DFT results

InSe8Zr4 (space group R-3m) by r2SCAN+rVV10 -> volume 27.6 Å³ per atom
Pd4Al (space group I4/m) by r2SCAN -> volume 14.7 Å³ per atom
Ga3La6Pd (space group Pnnm) by r2SCAN -> volume 29.1 Å³ per atom
Ga4(O2)F10 (space group C2/m) by r2SCAN+rVV10 -> volume 11.6 Å³ per atom
ordered SrHf0.5Ti0.5O3 (space group Pc) by r2SCAN -> volume 12.8 Å³ per atom
chalcopyrite ZnSnAs2 (space group I-42d) by PBEsol -> volume 25.0 Å³ per atom [experiment: volume = 25.04 Å³/atom (diffraction)]
Ag2AlSe4Sr (space group I222) by r2SCAN+rVV10 -> volume 24.2 Å³ per atom
Pt0.75Pd0.25Si (space group Pnma), random solid solution by r2SCAN -> volume 15.0 Å³ per atom
BP (boron phosphide) (space group P63/mmc), at p = 2 GPa by HSE06 -> volume 10.0 Å³ per atom [experiment: BP (F-43m) at ambient pressure: volume = 11.77 Å³/atom (diffraction)]
Sm3Sc(HO2)(SeO4)4(OH)3·4H2O (space group P1) by r2SCAN+rVV10 -> volume 10.8 Å³ per atom
AgAlS2 (silver aluminum disulfide) (space group P3m1), -1% uniaxial deformation along [11-20] by HSE06 -> volume 18.3 Å³ per atom [experiment: unstrained AgAlS2 (P3m1): volume = 18.14 Å³/atom (diffraction)]
Au3Cu4Rh (space group I4/mmm) by r2SCAN -> volume 14.0 Å³ per atom
Al8In3MnSb12 (space group P1) by r2SCAN+rVV10 -> volume 30.5 Å³ per atom
InRbS4Y2 (space group P-6m2), +1% biaxial strain parallel to (11-20) by r2SCAN -> volume 26.9 Å³ per atom
Ta3W (space group Immm) by LDA -> volume 16.8 Å³ per atom
ordered Hf0.5Zr0.5NiAuAl (space group P3m1) by SCAN -> volume 15.9 Å³ per atom
SrO2 (space group C2/c) by PBEsol -> volume 14.8 Å³ per atom [experiment: SrO2 (I4/mmm): volume = 13.76 Å³/atom (diffraction)]
TaRhZn2 (space group P4mm) by r2SCAN+SOC -> volume 14.8 Å³ per atom
Ba5Bi2OS (space group P4/mmm) by SCAN -> volume 37.2 Å³ per atom
SrLa2ZnO5 (space group P4/ncc) by r2SCAN -> volume 15.1 Å³ per atom
AlCu3Y2Zn4 (space group P-4m2) by r2SCAN -> volume 17.0 Å³ per atom
Br3Se (space group Cm), at p = 3 GPa by r2SCAN+D3(BJ) -> volume 27.0 Å³ per atom
Pb6CdSe7 (space group I4/mmm) by r2SCAN+rVV10 -> volume 28.2 Å³ per atom
AsF5Rb2 (space group I4mm) by HSE06 -> volume 20.3 Å³ per atom